First-principles data

Formula	Space group	experimental value	Method	Result
stishovite (silicon dioxide) (SiO2)	-	linear thermal expansion coefficient 7.8 10⁻⁶/K (stishovite, along a, 300 K), linear thermal expansion coefficient 4.1 10⁻⁶/K (stishovite, along c, 298 to 673 K), Grüneisen parameter 1.35 (stishovite, 298 K), heat capacity 42.2 J/(mol K) (stishovite, 298 K, assessed from experimental data)	DFT (r2SCAN)	lowest ω_opt(Γ) (< 0 if imaginary) 233.7 cm⁻¹; linear CTE α_avg (300 K) 3.888 10⁻⁶/K; basal-plane linear expansion coefficient α_⊥ at 300 K 5.014 10⁻⁶/K; CTE ∥ c at 300 K 1.635 10⁻⁶/K; Grüneisen parameter at 300 K 1.225; heat capacity at 300 K under constant pressure 41.10 J/(mol K)
HfRuRhAl	F-43m	-	DFT (PBEsol)	lowest ω_opt(Γ) (< 0 if imaginary) 183.0 cm⁻¹; linear CTE α_avg (300 K) 6.910 10⁻⁶/K; Grüneisen parameter at 300 K 1.749; heat capacity at 300 K under constant pressure 93.24 J/(mol K); entropy S at T = 298.15 K 115.20 J/(mol K)
BaCa₂Sb₂	P-3m1	-	DFT (r2SCAN)	lowest ω_opt(Γ) (< 0 if imaginary) 72.27 cm⁻¹; linear CTE α_avg (300 K) 12.60 10⁻⁶/K; basal-plane linear expansion coefficient α_⊥ at 300 K 11.19 10⁻⁶/K; CTE ∥ c at 300 K 15.43 10⁻⁶/K; Grüneisen parameter at 300 K 1.160; heat capacity at 300 K under constant pressure 122.55 J/(mol K)
MgAu₂Al	P4/mmm	-	DFT (r2SCAN)	lowest ω_opt(Γ) (< 0 if imaginary) 34.81 cm⁻¹; linear CTE α_avg (300 K) 20.73 10⁻⁶/K; Grüneisen parameter at 300 K 3.040; heat capacity at 300 K under constant pressure 100.68 J/(mol K); entropy S at T = 298.15 K 166.92 J/(mol K)
lead difluoride (PbF2)	Fm-3m	linear thermal expansion coefficient 25.4 10⁻⁶/K (295 K, X-ray diffraction), Grüneisen parameter 2.08 (fluorite, thermal expansion data), heat capacity 74.28 J/(mol K) (fluorite, 300 K), standard entropy 27.35 cal/(mol K) (β, 298 K)	PET-OMAD-S (machine-learned potential)	lowest ω_opt(Γ) (< 0 if imaginary) 104.9 cm⁻¹; linear CTE α_avg (300 K) 34.88 10⁻⁶/K; Grüneisen parameter at 300 K 3.152; heat capacity at 300 K under constant pressure 78.24 J/(mol K); entropy S at T = 298.15 K 114.69 J/(mol K)
WRu₂Si	P4/mmm	-	PET-OMAD-S (machine-learned potential)	lowest ω_opt(Γ) (< 0 if imaginary) 137.3 cm⁻¹; linear CTE α_avg (300 K) 6.795 10⁻⁶/K; Grüneisen parameter at 300 K 2.080; heat capacity at 300 K under constant pressure 92.08 J/(mol K); entropy S at T = 298.15 K 115.68 J/(mol K)
HfNi₂P₂	P-3m1	-	DFT (PBEsol)	lowest ω_opt(Γ) (< 0 if imaginary) 144.0 cm⁻¹; linear CTE α_avg (300 K) 9.058 10⁻⁶/K; Grüneisen parameter at 300 K 1.826; heat capacity at 300 K under constant pressure 113.90 J/(mol K); entropy S at T = 298.15 K 137.20 J/(mol K)
FeSbS	P2₁/c	-	DFT (PBEsol)	lowest ω_opt(Γ) (< 0 if imaginary) 105.8 cm⁻¹; linear CTE α_avg (300 K) 7.861 10⁻⁶/K; Grüneisen parameter at 300 K 1.461; heat capacity at 300 K under constant pressure 65.97 J/(mol K); entropy S at T = 298.15 K 71.37 J/(mol K)